First-principles data

Compound; Symmetry; Case; Functional; Remark; Highest-frequency Γ mode without LO–TO splitting [cm-1]; measured
RhPdO2; R-3m; -1% uniaxial strain along [11-20]; PET-OMat-S (machine-learned potential); without LO-TO splitting; 640; unstrained RhPdO2 (delafossite, R-3m): highest zone-centre phonon 664 cm⁻¹ (A1g, highest of Raman-active modes only, Raman scattering)
calcium metavanadate; C2/m; -; r2SCAN; without LO-TO splitting; 937; highest zone-centre phonon 958 cm⁻¹ (powder, Raman spectroscopy)
Ba2O5I; C2; on the lattice of Sr2O5I; SevenNet-0 (machine-learned potential); without LO-TO splitting; 642; -
ordered Cs₀.₅Rb₀.₅BrI₂; R3̄m; -; PET-MAD-S 1.6 (machine-learned potential); without LO-TO splitting; 150; -
YAlS₃; Pnma; -; r2SCAN; without LO-TO splitting; 377; -
Gd₂RuO₆; C2/c; -; r2SCAN; without LO-TO splitting; 830; -
epsilon-indium sulfide; -; under biaxial strain of -2% in the (112̄0) plane; HSE06; without LO-TO splitting; 357; unstrained In2S3 (tetragonal defect spinel, I41/amd): highest zone-centre phonon 367 cm⁻¹ (Raman scattering)
BiCuZrS₄; Imma; -; r2SCAN; without LO-TO splitting; 337; -
HfNbInC; P-3m1; -; HSE06; without LO-TO splitting; 636; -
MoRu₃Si₄; R3; -; r2SCAN; without LO-TO splitting; 432; -
La₅AgS₈; I4̄; -; r2SCAN; without LO-TO splitting; 288; -
HfNiZn₂; F4̄3m; in the unit cell of HfPdZn₂; PBEsol; "doubtful: differences from other cells or methods may come from unequal k-meshes, smearings or other settings; without LO-TO splitting"; 178; -
MgFe₆Ge₆; P6/mmm; -; r2SCAN; without LO-TO splitting; 316; -
CaMgSnO₄; Imma; -; r2SCAN; without LO-TO splitting; 658; -
ordered SnS₀.₄Se₀.₄Te₀.₂; R3m; -; PET-OMat-S (machine-learned potential); without LO-TO splitting; 210; -
olivine lithium cobalt arsenate; -; -; r2SCAN+U; without LO-TO splitting; 882; -